First-principles data

Task: estimate the BEEF-vdW result for a thin (10-10)-oriented layer of ScZr2N3 (around 11 Å thick, {211} surface in the parent cubic setting, substitutional O on the outermost N sites).
Answer: work function 3.89 eV

Task: estimate the HSE06 result for rhombohedral NiPtCl6 (R-3, #148).
Answer: formation energy -0.69 eV per atom

Task: estimate the r²SCAN shifted to the HSE06 gap with spin–orbit coupling result for CdPb2O2At2 (C2/m).
Answer: refractive index at long wavelengths 2.68, electronic permittivity 7.20, refractive index at 589 nm 3.17, birefringence at long wavelengths 0.291, birefringence at 589 nm 0.675 and onset of direct absorption at 1 per μm 2.03 eV

Experimentally, FeAsSe (P21/c) has a band gap of 0.6 eV (arsenopyrite type, ceramic, thermal gap, from data at 600-900 K, resistivity versus temperature).
Q: What does HSE06 give for FeAsSe (P21/c)?
A: The computed band gap is 1.16 eV.

Task: estimate the PBEsol result for trigonal GePb2 (P3m1, #156).
Answer: formation energy 0.33 eV per atom

Task: estimate the LDA result for a (100)-oriented surface of tetragonal NpRu2Si2 (I4/mmm, #139) (6.2 Å thick) (remark: doubtful: the result may have an error that comes from the set-up or the analysis).
Answer: largest spin moment on one atom 3.513 μB

Task: estimate the DD-r²SCANH with spin-orbit coupling result for tetragonal InAlN2 (P-4m2, #115).
Answer: excess of the least direct gap over the band gap by DD-r2SCANH 0.00 eV

Task: estimate the r2SCAN result for trigonal Na2TiF6 (P321, #150) (for T = 300 K).
Answer: lattice thermal conductivity (a) 1.2 W/(m K), lattice thermal conductivity (b) 1.2 W/(m K) and lattice thermal conductivity (c) 1.0 W/(m K)

Q: What does r2SCAN give for tetragonal CaCu2SiSe4 (I-42m, #121)?
A: The mean electron effective mass is 0.20 electron masses.

Q: What does r²SCAN+rVV10 give for a (21-30)-oriented surface of hexagonal Cs2S2O6 (P6_3mc, #186)?
A: The surface energy is 0.31 J/m².

Q: What does r2SCAN give for orthorhombic GdCoC2 (Amm2, #38)?
A: The absorption of a small sphere in water (400 to 700 nm) is 13 μm²/μm³ and the absorption of a small sphere in water (700 to 1350 nm) is 6.6 μm²/μm³.

Task: estimate the HSE06 result for cubic ZrIrLiAl (F-43m, #216).
Answer: lowest optical phonon at the zone centre (negative if imaginary) 143.3 cm⁻¹

Q: What does r2SCAN give for monoclinic RbAgInF6 (C2, #5)?
A: The magnetisation is 0.067 T.

Q: What does r2SCAN give for tetragonal Y4Mg3Ag (P4/mmm, #123)?
A: The absorption of a small sphere in water (400 to 700 nm) is 22 μm²/μm³ and the absorption of a small sphere in water (700 to 1350 nm) is 7.5 μm²/μm³.

Q: What does r2SCAN give for monoclinic Cu2MnGeTe2S2 (C2, #5)?
A: The energy above hull is 69 meV/atom, the cohesive energy is 3.55 eV/atom, the density is 5.16 g/cm³ and the formation energy with spin-orbit coupling is -0.378 eV/atom.

Task: estimate the r2SCAN result for rhombohedral Nb2CrMn3 (R-3m, #166).
Answer: elastic constant (C11) 293 GPa, elastic constant (C12) 47.9 GPa, elastic constant (C13) 63.6 GPa, elastic constant (C33) 249 GPa, elastic constant (C44) 91.6 GPa and elastic constant (C14) 6.0 GPa

Task: estimate the r2SCAN result for rhombohedral Li3Ag5F8 (R-3m, #166).
Answer: electron mass (in the ab plane) 0.62 m_e and electron mass (along c) 0.56 m_e

Q: What does r²SCAN+rVV10 with dielectric-dependent hybrid r²SCAN band edges give for P-4m2 InGaAs2(001) [zincblende (100)] on F-43m CdS(100), fit 2 (remark: not checked against measurements)?
A: The valence offset (film less substrate) is 1.42 eV and the conduction offset (film less substrate) is -0.59 eV.

Q: What does r2SCAN give for monoclinic CsZnH3 (P2_1/c, #14)?
A: The hole mass (along c) is 0.70 m_e, the hole mass (along b) is 1.4 m_e and the hole mass (normal to the bc plane) is 6.8 m_e.

Task: estimate the r2SCAN result for SmGd3Al4O12 (Pm).
Answer: net moment without the 4f moments of Sm 7 μB per formula unit and magnetisation without the 4f moments of Sm 0.39 T

Task: estimate the DD-r²SCANH with spin-orbit coupling result for monoclinic K2NaSbSeS3 (Cm, #8).
Answer: computed band gap 3.86 eV

Task: estimate the evGW0@r²SCAN result for orthorhombic CdZn3SeTe3 (Amm2, #38).
Answer: computed band gap 2.05 eV

When KNbO3 (P4mm) is measured, the volume is 12.98 Å³/atom (diffraction).
Q: What does PBEsol give for rhombohedral perovskite KNbO3?
A: The volume is 12.8 Å³ per atom.

Task: estimate the r²SCAN+rVV10 result for orthorhombic BaYAuTeSe2 (Cmcm, #63).
Answer: hole mass (along a) 0.23 m_e, hole mass (along c) 0.82 m_e and hole mass (along b) 22 m_e

Task: estimate the r²SCAN+rVV10 result for cubic Si (110) on an orthorhombic YAlO3 (100) substrate, coincidence cell 2.
Answer: work of separation 2.00 J/m², shortest distance across 1.77 Å and interface dipole 2.33 eV

Task: estimate the r²SCAN+rVV10 result for tetragonal CsMgBi (P4/nmm, #129).
Answer: formation energy -0.64 eV per atom

Q: What does r2SCAN give for a random substitutional alloy of ZrIrxPd1−xGe (x = 0.5) (Pnma, #62)?
A: The formation energy is -0.94 eV per atom.

Q: What does r2SCAN give for MgCu2GeTe4 (I-42m) (+1.5% biaxial strain in the (001) plane)?
A: The lattice constant a is 6.260 Å, the lattice constant c is 11.75 Å, the density is 5.299 g/cm³, the mean distance to the nearest neighbour is 2.623 Å, the shortest distance from Te to its first shell of neighbours is 2.585 Å and the longest distance from Te to its first shell of neighbours is 2.827 Å.

Task: estimate the r²SCAN+rVV10 result for trigonal KCaAcCl6 (P-31c, #163).
Answer: energy above hull 101 meV/atom, cohesive energy 4.33 eV/atom, density 2.92 g/cm³ and formation energy with spin-orbit coupling -2.682 eV/atom

Q: What does r²SCAN+rVV10 give for monoclinic NbAs2 (001) on a tetragonal ZnGeAs2 (110) substrate (remark: this method failed a lab check: work of separation)?
A: The work of separation is 2.12 J/m².

Q: What does r2SCAN give for Ti4C2O (C2/m)?
A: The elastic constant (C44) is 125 GPa, the elastic constant (C55) is 98.7 GPa, the elastic constant (C66) is 136 GPa, the elastic constant (C15) is 26.7 GPa, the elastic constant (C25) is -29.0 GPa and the elastic constant (C35) is -47.3 GPa.

Q: What does r2SCAN give for orthorhombic Y3Ge7 (Cmmm, #65)?
A: The density is 6.22 g/cm³, the energy above competing phases is 89 meV/atom, the cohesive energy is 4.48 eV/atom and the states at Fermi level is 0.29 per eV per atom.